Simulation summary

Ag2MnAlSe4 [I-4, #82] by r²SCAN + spin-orbit coupling => spin magnetisation 0.24 T
Ni3Mn2Cr(PO4)6 [P1, #1] by r²SCAN+U => density 3.59 g/cm³
rocksalt strontium oxide, +0.8% biaxial strain parallel to (001) by DFT-PBEsol => static dielectric constant 20.3 [observed: unstrained SrO (Fm-3m): static permittivity 13.3 (273 K, at 2 MHz)]
FeSi-type ruthenium monosilicide by DFT-r2SCAN => calculated band gap 0.29 eV [observed: band gap 0.31 eV (activated resistivity)]
CsICl2(10-11)/HgCdTe2(112) [zincblende (110)] heterointerface by r²SCAN+rVV10 with HSE06 band edges => valence offset (film less substrate) -1.54 eV, conduction offset (film less substrate) 1.23 eV
Ti2TaZn [P4/mmm] by DFT-r2SCAN => states at the Fermi level 0.71 per eV per atom
InAl3P3Sb [R3m, #160], substitutional Mg impurity at the Al site (MgAl) (next to 4 P), 1/12 substitution by DD-RSH-CAM => calculated gap between filled and empty levels 0.000 eV
Ru4Ga4Ge4Si [Cmce], temperature: 300 by Boltzmann equation in PET-MAD, on a structure that the potential relaxed and DFT didn't => mean lattice thermal conductivity at 300 K by the Boltzmann equation in a learned potential 3.98 W/(m K), lattice thermal conductivity in its best direction at 300 K by the Boltzmann equation in a learned potential 4.34 W/(m K), lattice thermal conductivity in its worst direction at 300 K by the Boltzmann equation in a learned potential 3.59 W/(m K), ratio of the best direction's lattice thermal conductivity to the worst's at 300 K by the Boltzmann equation in a learned potential 1.21, mean lattice thermal conductivity with one isotope of each element at 300 K by the Boltzmann equation in a learned potential 4.03 W/(m K), mean width of the phonons, as a share of their frequency, at 300 K by the Boltzmann equation in a learned potential 1.47 %
Mo2CoNi (100) surface [I4/mmm, #139], film 5.5 angstroms in thickness by SCAN+rVV10 (remark: doubtful) => magnetic moment 0.21 μB/atom
triclinic potassium gadolinium molybdate by DFT-r2SCAN => magnetic moment 0.00 μB/atom
Hg2Ir2O7 [Fd-3m, #227] by DFT-r2SCAN => bulk modulus 192 GPa
Sr2ZnS3 [Pnma] by DFT-r2SCAN => formation energy -1.93 eV/atom
ZrPd7Al2 [I4/mmm] by DFT-r2SCAN => interband ε2 (3 eV) 14, interband ε2 (5 eV) 7.3
Ba3Lu4O9 [R32, #155], +1% biaxial strain parallel to (0001) by DFT-PBEsol => lowest optical phonon at the zone centre (negative if imaginary) 22.44 cm⁻¹, mean electronic relative permittivity 4.401, long-wavelength refractive index (mean over directions) 2.098, birefringence (extraordinary less ordinary index) 0.038
MgV2O6(001) with an Y2Si2O7(110) overlayer by r²SCAN+rVV10 => work of separation 1.36 J/m², shortest distance across 1.82 Å, interface dipole -0.12 eV
RbK2Tl3I6 [C2/m] by r²SCAN+rVV10 => energy above hull 17 meV/atom, cohesive energy 2.73 eV/atom, density 4.88 g/cm³, formation energy with spin-orbit coupling -1.144 eV/atom
TiTa2Rh5 [Pbam, #55] by DFT-r2SCAN => states at the Fermi level per eV per atom of its element (Ti 3d) 1.31, states at the Fermi level per eV per atom of its element (Ta 5d) 0.63, states at the Fermi level per eV per atom of its element (Rh 4d) 0.49
RbAg3Al2 [Cmcm, #63], temperature: 1600 by PET-MAD, by classical dynamics at 300 K => linear thermal expansion at 300 K in dynamics under a universal potential 24.5 10⁻⁶/K
AgCuZnGeTe4 [I-4, #82] by r²SCAN+rVV10 => permittivity at 633 nm (ε1) 8.6, permittivity at 633 nm (ε2) 4.0
CdP2(010) with a W5Si3(100) overlayer by r²SCAN+rVV10 (remark: this method failed a lab check: work of separation) => work of separation 2.08 J/m²
Lu3PO3 [C2/m, #12] by DFT-r2SCAN => volume 15.9 Å³/atom
Zn2Sn3O8 [C2/m, #12] by r²SCAN shifted to the HSE06 gap => refractive index at long wavelengths 1.91, electronic permittivity 3.66, refractive index at 589 nm 1.95, birefringence at long wavelengths 0.058, birefringence at 589 nm 0.054, Abbe number 31
Ba2HfS4(001) with a Mo2N(001) overlayer by r²SCAN+rVV10 (remark: this method failed a lab check: work of separation) => work of separation 1.26 J/m²
Sc3Cu2Ag3 [P-62m] by DFT-r2SCAN => permittivity at 633 nm (ε1) -5.4, permittivity at 633 nm (ε2) 18